{"compound": "tetragonal HgAl2Te4", "space_group": "I-4, no. 82", "method": "r²SCAN and r²SCAN+rVV10", "optical dielectric constant": 8.28, "ionic permittivity": 3.66, "optical refractive index": 2.88, "birefringence magnitude": 0.066, "below-gap reflectance": 0.234, "electronic polarizability αe [Å³ per formula unit]": 38.0}
{"compound": "rhombohedral CdGaPS", "space_group": "R3m, no. 160", "method": "r²SCAN", "optical dielectric constant": 7.48, "ionic permittivity": 3.02, "optical refractive index": 2.73, "birefringence magnitude": 0.023, "below-gap reflectance": 0.216, "electronic polarizability αe [Å³ per formula unit]": 14.7}
{"compound": "monoclinic tin(IV) selenite", "space_group": "P21/c, no. 14", "method": "r²SCAN", "optical dielectric constant": 3.35, "ionic permittivity": 5.45, "optical refractive index": 1.83, "birefringence magnitude": 0.141, "below-gap reflectance": 0.086, "electronic polarizability αe [Å³ per formula unit]": 14.2}
{"compound": "mikasaite (ferric sulfate)", "method": "r²SCAN+U and HSE06", "optical dielectric constant": 3.07, "ionic permittivity": 6.12, "optical refractive index": 1.75, "birefringence magnitude": 0.004, "below-gap reflectance": 0.075, "electronic polarizability αe [Å³ per formula unit]": 21.5, "experimental value": "refractive index 1.775 (powder, at 589 nm)"}
{"compound": "Sr2ScNbO6", "space_group": "C2/m", "method": "HSE06", "optical dielectric constant": 4.22, "optical refractive index": 2.05, "birefringence magnitude": 0.012, "below-gap reflectance": 0.119, "electronic polarizability αe [Å³ per formula unit]": 16.2}
{"compound": "trigonal SrMg2F6", "space_group": "P-31m, no. 162", "method": "HSE06", "optical dielectric constant": 1.91, "optical refractive index": 1.38, "birefringence magnitude": 0.001, "below-gap reflectance": 0.026, "electronic polarizability αe [Å³ per formula unit]": 6.84}
{"compound": "cubic Ba2SrRhO6", "space_group": "Fm-3m, no. 225", "method": "HSE06", "optical dielectric constant": 5.38, "optical refractive index": 2.32, "birefringence magnitude": 0.000, "below-gap reflectance": 0.158, "electronic polarizability αe [Å³ per formula unit]": 22.1}
{"compound": "monoclinic TaNbO2N2", "space_group": "C2/m, no. 12", "method": "HSE06", "optical dielectric constant": 6.60, "optical refractive index": 2.57, "birefringence magnitude": 0.249, "below-gap reflectance": 0.193, "electronic polarizability αe [Å³ per formula unit]": 12.6}
{"compound": "orthorhombic ZnInAlF6", "space_group": "Imma, no. 74", "method": "HSE06", "optical dielectric constant": 2.51, "optical refractive index": 1.58, "birefringence magnitude": 0.046, "below-gap reflectance": 0.051, "electronic polarizability αe [Å³ per formula unit]": 10.1}
{"compound": "monoclinic Sr2Mn2SnO8", "space_group": "C2/m, no. 12", "method": "r²SCAN+U and HSE06", "optical dielectric constant": 4.23, "ionic permittivity": 7.94, "optical refractive index": 2.06, "birefringence magnitude": 0.384, "below-gap reflectance": 0.120, "electronic polarizability αe [Å³ per formula unit]": 21.5}
{"compound": "Na2Mn3Cl8", "space_group": "R-3m", "method": "r²SCAN+U and HSE06", "optical dielectric constant": 2.76, "ionic permittivity": 3.51, "optical refractive index": 1.66, "birefringence magnitude": 0.077, "below-gap reflectance": 0.062, "electronic polarizability αe [Å³ per formula unit]": 27.8}
{"compound": "monoclinic BaV3O8", "space_group": "P21/m, no. 11", "method": "PBEsol+U", "optical dielectric constant": 5.17, "ionic permittivity": 12.2, "optical refractive index": 2.27, "birefringence magnitude": 0.205, "below-gap reflectance": 0.151, "electronic polarizability αe [Å³ per formula unit]": 22.1}
{"compound": "tetragonal lithium scandate", "space_group": "I41/amd, no. 141", "method": "HSE06", "optical dielectric constant": 3.70, "optical refractive index": 1.92, "birefringence magnitude": 0.005, "below-gap reflectance": 0.100, "electronic polarizability αe [Å³ per formula unit]": 4.58}
{"compound": "cubic Mg3HgSe4", "space_group": "P-43m, no. 215", "method": "r²SCAN and r²SCAN+rVV10", "optical dielectric constant": 5.33, "ionic permittivity": 3.88, "optical refractive index": 2.31, "birefringence magnitude": 0.000, "below-gap reflectance": 0.156, "electronic polarizability αe [Å³ per formula unit]": 30.1}
{"compound": "trigonal YCuTe2", "space_group": "P3m1, no. 156", "method": "HSE06", "optical dielectric constant": 9.42, "optical refractive index": 3.07, "birefringence magnitude": 0.033, "below-gap reflectance": 0.259, "electronic polarizability αe [Å³ per formula unit]": 19.5}
{"compound": "orthorhombic Cd2ZnSe2S", "space_group": "Cmc21, no. 36", "method": "HSEsol", "optical dielectric constant": 5.82, "lowest zone-centre optical mode frequency [cm^-1]": 43, "max. Gamma-point phonon frequency (incl. LO/TO splitting) [cm^-1]": 323}
{"compound": "tetragonal BaCa2SbAs", "space_group": "P4mm, no. 99", "method": "r²SCAN and r²SCAN+rVV10", "optical dielectric constant": 6.21, "ionic permittivity": 6.38, "optical refractive index": 2.49, "birefringence magnitude": 0.091, "below-gap reflectance": 0.183, "electronic polarizability αe [Å³ per formula unit]": 29.8}
{"compound": "orthorhombic zinc hypophosphite", "space_group": "Pmma, no. 51", "method": "HSE06", "optical dielectric constant": 2.60, "optical refractive index": 1.61, "birefringence magnitude": 0.009, "below-gap reflectance": 0.055, "electronic polarizability αe [Å³ per formula unit]": 10.2}
{"compound": "monoclinic Cu3NiO(PO4)2", "space_group": "P21/c, no. 14", "method": "r²SCAN+U and HSE06", "optical dielectric constant": 3.52, "ionic permittivity": 5.14, "optical refractive index": 1.88, "birefringence magnitude": 0.075, "below-gap reflectance": 0.093, "electronic polarizability αe [Å³ per formula unit]": 17.3}
{"compound": "tetragonal silver tungsten sulfide", "space_group": "P-42m, no. 111", "method": "HSE06", "optical dielectric constant": 4.67, "optical refractive index": 2.16, "birefringence magnitude": 0.205, "below-gap reflectance": 0.135, "electronic polarizability αe [Å³ per formula unit]": 23.8}
{"compound": "monoclinic BaAl2As2", "space_group": "P21/c, no. 14", "method": "r²SCAN and r²SCAN+rVV10", "optical dielectric constant": 10.1, "ionic permittivity": 7.07, "optical refractive index": 3.18, "birefringence magnitude": 0.305, "below-gap reflectance": 0.271, "electronic polarizability αe [Å³ per formula unit]": 23.2}
{"compound": "CaLa2PdO6", "space_group": "P21/c", "method": "HSE06", "optical dielectric constant": 4.85, "optical refractive index": 2.20, "birefringence magnitude": 0.035, "below-gap reflectance": 0.141, "electronic polarizability αe [Å³ per formula unit]": 18.3}
{"compound": "monoclinic SrGaTaO5", "space_group": "C2/c, no. 15", "method": "r²SCANh", "optical dielectric constant": 3.71, "lowest zone-centre optical mode frequency [cm^-1]": 66, "max. Gamma-point phonon frequency (incl. LO/TO splitting) [cm^-1]": 926}
{"compound": "wurtz-stannite AgCd2GaSe4", "space_group": "Pmn21, no. 31", "method": "HSE06", "optical dielectric constant": 6.34, "optical refractive index": 2.52, "birefringence magnitude": 0.025, "below-gap reflectance": 0.186, "electronic polarizability αe [Å³ per formula unit]": 32.3}
{"compound": "monoclinic IrSbS4", "space_group": "C2/m, no. 12", "method": "r²SCAN and r²SCAN+rVV10", "optical dielectric constant": 10.2, "ionic permittivity": 3.81, "optical refractive index": 3.19, "birefringence magnitude": 1.093, "below-gap reflectance": 0.273, "electronic polarizability αe [Å³ per formula unit]": 22.5}
{"compound": "tetragonal Sr3Fe2O5Br2", "space_group": "I4/mmm, no. 139", "method": "HSE06", "optical dielectric constant": 4.23, "optical refractive index": 2.06, "birefringence magnitude": 0.071, "below-gap reflectance": 0.119, "electronic polarizability αe [Å³ per formula unit]": 24.5}
{"compound": "anticotunnite cesium selenide", "method": "HSE06", "optical dielectric constant": 3.77, "optical refractive index": 1.94, "birefringence magnitude": 0.031, "below-gap reflectance": 0.102, "electronic polarizability αe [Å³ per formula unit]": 14.7}
{"compound": "cubic Co3FeS4", "space_group": "P-43m, no. 215", "method": "r²SCAN+U and HSE06", "optical dielectric constant": 6.88, "ionic permittivity": 2.91, "optical refractive index": 2.62, "birefringence magnitude": 0.209, "below-gap reflectance": 0.201, "electronic polarizability αe [Å³ per formula unit]": 26.1}
{"compound": "cubic Cs2KMoF6", "space_group": "Fm-3m, no. 225", "method": "HSE06", "optical dielectric constant": 2.24, "optical refractive index": 1.50, "birefringence magnitude": 0.000, "below-gap reflectance": 0.039, "electronic polarizability αe [Å³ per formula unit]": 13.7}
{"compound": "triclinic WSe6ICl6", "space_group": "P-1, no. 2", "method": "r²SCAN+U+rVV10 and HSE06", "optical dielectric constant": 5.55, "ionic permittivity": 5.16, "optical refractive index": 2.36, "birefringence magnitude": 0.412, "below-gap reflectance": 0.163, "electronic polarizability αe [Å³ per formula unit]": 56.0}
{"compound": "monoclinic Cs2GeSe3", "space_group": "C2/m, no. 12", "method": "r²SCAN and r²SCAN+rVV10", "optical dielectric constant": 3.97, "ionic permittivity": 3.37, "optical refractive index": 1.99, "birefringence magnitude": 0.184, "below-gap reflectance": 0.110, "electronic polarizability αe [Å³ per formula unit]": 26.3}
{"compound": "monoclinic Y4N2Se2S", "space_group": "C2/m, no. 12", "method": "HSE06", "optical dielectric constant": 5.89, "optical refractive index": 2.43, "birefringence magnitude": 0.096, "below-gap reflectance": 0.173, "electronic polarizability αe [Å³ per formula unit]": 29.6}